## hexagonal HfSi$_2$ (P6$_2$22, no. 180)
DFT (r2SCAN) results
bare conduction-electron plasma energy E$_p$: 5.35 eV
minimum Drude plasma frequency over polarization directions: 4.78 eV
lowest plasmon excitation energy: 19.21 eV
opaque-surface solar absorptance α$_{sol}$: 43 %
T$_{lum}$ (film thickness 10 nm): 19 %
width of the energy range where the principal components of Re ε differ in sign: 0.00 eV
lab value: HfSi2 (Cmcm): plasma energy 1.5 eV (Drude parameters from optical data collated by Nava et al.)